- HfGeSi2O8 (space group I-4m2): r2SCAN0 computed bandgap 4.0 eV
- MgZnTe2 (space group P-4m2): HSEsol computed bandgap 2.4 eV
- Hg2InNbF6 (mercury indium niobium fluoride) (space group P3): r2SCAN+rVV10 computed bandgap 0.0 eV
- LaI3 (lanthanum iodide) (space group P63/m): revPBE computed bandgap 2.2 eV; vs measured: LaI3 (Cmcm): band gap 3.3 eV
- alpha-CaF2, +1% biaxial strain in the (111) plane: GW (G0W0@PBE) computed bandgap 10.5 eV; vs measured: unstrained CaF2 (Fm-3m): optical gap 11.11 eV (single crystal, synchrotron normal-incidence reflectance)
- monoclinic AlGaO3(100) slab (space group C2/m), 5.8 Å film: HSE06@PBE computed bandgap 5.1 eV; vs measured: AlGaO3 (alloy, R-3c): band gap 6.45 eV (film, XPS energy-loss onset)
- Co-Pt-Mn-Ni compound CoPtMnNi (space group P4mm): PBE computed bandgap 0.0 eV
- ZnCdSSe (space group P3m1): HSE06+D3(BJ) computed bandgap 1.7 eV; vs measured: Cd0.5Zn0.5S0.5Se0.5 (wurtzite, P63mc): band gap 2.43 eV (film, 300 K, optical transmission)
- SrSm2BeO5 (strontium samarium beryllium oxide) (space group Pmc21): HSE06 (remark: 4f levels left out) computed bandgap 5.6 eV
- BaCrCl4 (barium chromium chloride) (space group I41md): PBE computed bandgap 1.3 eV
- TaO2I (space group Cmcm): r²SCAN computed bandgap 0.9 eV
- GaBP2 (space group P-4m2): B3PW91 computed bandgap 1.5 eV
- Cu3P (copper phosphide) (space group P63/mmc): PBE computed bandgap 0.0 eV
- Cs5GdS4 (cesium gadolinium sulfide) (space group I-4): PBE computed bandgap 2.1 eV
- cubic perovskite TaKO3: LDA (VWN) computed bandgap 2.1 eV; vs measured: band gap 3.5 eV (perovskite)
- SiWO5 (space group Pm), +0.5% biaxial strain in the (001) plane: HSE06@PBE computed bandgap 4.3 eV
- CaNb2O6 (space group Pbcn): DD-r2SCANH with spin-orbit coupling computed bandgap 6.4 eV
- Ag2BeI4 (silver beryllium iodide) (space group I-42m): HSE06 computed bandgap 3.6 eV
- MnAlO5P (space group C2/m): r²SCAN computed bandgap 3.0 eV
- NaBr2 (space group C2/m): HSE06 computed bandgap 3.1 eV
- K2TaNbO6 (potassium tantalum niobium oxide) (space group P4mm): vdW-DF-C09 computed bandgap 1.5 eV; vs measured: KTa0.5Nb0.5O3 (alloy): band gap 3.6 eV
- MgZn3S2Se2 (space group P3m1), -2.25% uniaxial strain along [0001]: HSE06 computed bandgap 2.7 eV
- Ni-Rh-Pt compound Ni4Rh3Pt (space group C222): r²SCAN computed bandgap 0.0 eV
- RbCs7Te2S10 (space group P1): HSE06 computed bandgap 2.2 eV
- Ge5C3 (space group P-43m): r²SCAN computed bandgap 0.0 eV
- wurtzstannite HgCu2GeS4: HSE06 computed bandgap 1.2 eV; vs measured: band gap 1.6 eV (high-temperature orthorhombic)
- Sr2PbO3 (space group C2): r2SCAN+rVV10 computed bandgap 2.9 eV
- NaRbGe2I6 (space group P1): HSE06 computed bandgap 2.5 eV
- hexagonal Ni2In (space group P63/mmc), at 10 GPa: SCAN computed bandgap 0.0 eV
- BaSrTi2O6 (barium strontium titanium oxide) (space group P4/mmm): PBEsol computed bandgap 1.8 eV; vs measured: Ba0.5Sr0.5TiO3 (alloy, Pm-3m): optical gap 3.2 eV (film, spin-coated at 8000 rpm on Si, annealed at 850 C, Tauc plot from reflectance)
- CaCl2 (calcium chloride) (space group Fm-3m): PBE+D3 computed bandgap 4.9 eV; vs measured: CaCl2 (Pnnm): band gap 10.5 eV (single crystal, XPS and quantum yield)
- InGaAlSb3 (indium gallium aluminum antimonide) (space group Imm2): PBE computed bandgap 0.0 eV